Simulation summary

With HSE06, we obtain for KZn(HSO4)(SO4)·2H2O (P1) a computed minimum direct band gap of 7.08 eV and a computed band gap including spin-orbit coupling of 6.97 eV.
Calculations on the (100) surface plane of orthorhombic AlAs<sub>2</sub>In<sub>4</sub>Sb<sub>3</sub> (Imm2) (8.9 Å thick layer) with PBEsol yield an E<sub>vac</sub> − E<sub>CBM</sub> of 3.96 eV.
Calculations on hexagonal GaInN<sub>2</sub>Zr<sub>4</sub> (P-6m2) with r²SCAN yield a rigidity modulus of 94.3 GPa, a Young's modulus of 234 GPa, a Poisson's ratio ν of 0.24, a ρ of 7.14 g/cm3, a B of 150 GPa and an A^U of 0.03.
Calculations on tetragonal In<sub>2</sub>N<sub>4</sub>Sr<sub>3</sub> (I4<sub>1</sub>/acd) (NM calculation) with r²SCAN yield a ρ of 5.61 g/cm3 and a cohesion energy of 3.80 eV/atom.
Calculations on tetragonal BaCuPS<sub>4</sub> (I-4) (+4.5% biaxial strain parallel to (001)) with HSE06 yield a strain along the (001) plane normal of -8.123 %.
With r²SCAN, we obtain for CaZnOSe (Pnma) a volume of 19.0 Å³/atom.
With r2SCAN with spin–orbit coupling, we obtain for trigonal AgAsF<sub>6</sub> (silver hexafluoroarsenate) (P-31c) a SOC-corrected r2SCAN band gap of 2.77 eV.
With r2SCAN+rVV10, we obtain for orthorhombic Br<sub>4</sub>CuKNa<sub>2</sub> (Cmcm) an average atomic basin volume of potassium from Bader analysis of 21.6 Å3, an average atomic basin volume of sodium from Bader analysis of 9.4 Å3, an average atomic basin volume of copper from Bader analysis of 15.4 Å3 and an average atomic basin volume of bromine from Bader analysis of 39.5 Å3.
Calculations on tetragonal MnF<sub>2</sub>(100) grown on trigonal SiO<sub>2</sub>(10-11), fit 2 with r2SCAN+rVV10 with HSE06 band edges yield a valence band step from SiO<sub>2</sub> to MnF<sub>2</sub> of 2.31 eV and a conduction band step from SiO<sub>2</sub> to MnF<sub>2</sub> of -0.741 eV.
Calculations on monoclinic C<sub>6</sub>H<sub>4</sub>CuN<sub>6</sub>O<sub>2</sub> (P2<sub>1</sub>/m) with r2SCAN+rVV10 yield a stiffness coefficient c<sub>46</sub> of 0.8 GPa.
Calculations on KCdF3 (Pnma) with HSE06 yield a computed bandgap of 6.14 eV.
With HSE06, we obtain for the Cu-B pair (Cu<sub>i</sub>–B<sub>Si</sub>) in quartz (silica) (P3<sub>2</sub>21) (remark: shallow levels aren't counted) a highest stable q of 1 e.
Calculations on a Ba-for-Rb substitution (Ba<sub>Rb</sub>) in monoclinic Br<sub>9</sub>RbTi<sub>2</sub> (P2/c) (μ<sub>i</sub> fixed by the host's decomposition phases) with r2SCAN+rVV10 with HSE06 band edges yield a formation energy ΔE<sub>f</sub> with the Fermi level at the center of the bandgap of -0.05 eV.
With r²SCAN, we obtain for TmCo2Si2 (I4/mmm) a heat of formation of -0.78 eV/atom.
Calculations on Fe6CoGe (P4/mmm) with PBEsol yield a lattice parameter a of 3.975 Å, a c-axis lattice parameter of 5.717 Å, a ρ of 8.578 g/cm3 and an average nearest-neighbor distance of 2.437 Å.
With r²SCAN, we obtain for tetragonal AlHf<sub>5</sub>Sn<sub>2</sub> (I4/mcm) a real relative permittivity (n² − k²) at 633 nm of 0.94 and an imaginary part of the relative permittivity at 633 nm of 16.
With r²SCAN, we obtain for CaNbO3 (P-1) an electron effective mass m* of 3.00 m₀.
Calculations on orthorhombic Fe<sub>2</sub>Sc<sub>3</sub>Si<sub>3</sub> (Cmcm) with r²SCAN yield a ρ of 4.29 g/cm3, a signed distance to the hull of all other phases (positive above) of 4 meV per atom, a cohesion energy of 5.10 eV/atom and a D(E<sub>F</sub>) of 0.35 per eV per atom.
Calculations on tetragonal MnO<sub>6</sub>Sr<sub>2</sub>Ta (I4/mmm) with r2SCAN+U shifted to the HSE06 gap yield a direct absorption onset at α = 10 μm⁻¹ of 5.07 eV and an absorption coefficient at 589 nm from direct transitions of 0.00 per μm.
Calculations on the (110) surface plane of tetragonal Au<sub>5</sub>Cu<sub>4</sub>Ge (P4/mmm) (8.8 Å thick layer) with r²SCAN yield an average nearest-neighbor distance of 2.640 Å, a slab thickness between the outermost nuclei of 6.785 Å and a shortest nearest-neighbor distance of 2.596 Å.
With HSE06 with spin–orbit coupling, we obtain for Bi2Ge2Te5 (R3m) an undoped conductivity σ divided by scattering time τ at 300 K of 4.9 ×10¹⁸ per Ω m s, an undoped conductivity σ divided by scattering time τ at 600 K of 8.2 ×10¹⁸ per Ω m s and an undoped conductivity σ divided by scattering time τ at 900 K of 11 ×10¹⁸ per Ω m s.
With r2SCAN+rVV10, we obtain for UTeCl9 (P-1) a V<sub>zz</sub> at the Te nucleus of -26.8 ×10²¹ V/m² and an asymmetry parameter η of the Te EFG tensor of 0.04.
Calculations on tetragonal Mg<sub>3</sub>Zr<sub>4</sub> (I4/mmm) with r²SCAN yield a rigidity modulus of 31.0 GPa, a Young's modulus of 79.3 GPa, a Poisson's ratio ν of 0.28, a ρ of 4.49 g/cm3, a B of 59.7 GPa and an A^U of 3.5.
With r²SCAN, we obtain for tetragonal AlMnNi<sub>6</sub> (P4/mmm) a (ρλ)_max (worst transport axis) of 10.1 ×10⁻¹⁶ Ω m² and a spin polarization P of the electric current of 55 %.
With EAM (force field), we obtain for orthorhombic MoPt<sub>8</sub>Ta (Cmmm) (remark: without LO-TO splitting) a highest-frequency Γ mode without LO–TO splitting of 183 cm-1.
With r2SCAN with spin–orbit coupling, we obtain for Ni5RuZn4 (P4/mmm) a magnetocrystalline anisotropy coefficient of -0.11 MJ/m³, a magnetocrystalline energy of -0.026 meV per magnetic atom and a spin-only saturation magnetization μ₀M_s of 0.07 T.
Calculations on Y3Ni4Sn4 (Immm) with HSE06 yield an average DOS within approximately ±0.4 eV of the Fermi level of 0.431 states/eV per atom.
Calculations on tetragonal InPb<sub>2</sub> (I4/mmm) with MACE-MPA-0 (machine-learned potential) (remark: without LO-TO splitting) yield a highest-frequency Γ mode without LO–TO splitting of 75 cm-1.
With r²SCAN, we obtain for Tb3NS3 (Pnma) (at 300 K) an intragrain lattice thermal conductivity along a for a grain size of 100 nm of 1.2 W m-1 K-1, an intragranular κ<sub>lat</sub> along the b axis (grain size 100 nm) of 3.5 W m-1 K-1 and an intragranular κ<sub>lat</sub> along the c axis (grain size 100 nm) of 0.93 W m-1 K-1.
Calculations on RbCu2SnF8 (P-1) with r2SCAN+U yield a number of 4p electrons per rubidium atom in filled states of 6.0, a Rb 4p-band center vs. E<sub>F</sub> (occupied states) of -10.50 eV, a number of 3d electrons per copper atom in filled states of 9.5, a Cu 3d-band center vs. E<sub>F</sub> (occupied states) of -2.98 eV, a number of 5s electrons per tin atom in filled states of 0.5 and a Sn 5s-band center vs. E<sub>F</sub> (occupied states) of -9.92 eV.
Calculations on BaSi2O5 (Pnma) with r²SCAN yield an average static dielectric constant of 7.6, a mean polar optical phonon energy of 48 meV and a mean phonon frequency of 59 meV. In the lab, BaSi2O5 (Pnma) shows a static permittivity of 6.7 (polycrystal, 92% dense, Hakki-Coleman resonator).
Calculations on a H interstitial (H<sub>i</sub>) in scheelite-type potassium pertechnetate (Δμ at the growth limit of lowest defect ΔH<sub>f</sub>) with r2SCAN with HSE06 band edges yield a formation energy (charge +1, Fermi level at VBM) of -2.09 eV and a formation energy (charge 0, Fermi level at VBM) of 1.15 eV.